Calculated properties

Sr₂LuRuO₆ (strontium lutetium ruthenium oxide) (space group P2₁/c, No. 14) by DFT-r2SCAN -> volume 13.3 Å³/atom [lab value: volume = 13.36 Å³/atom (diffraction)]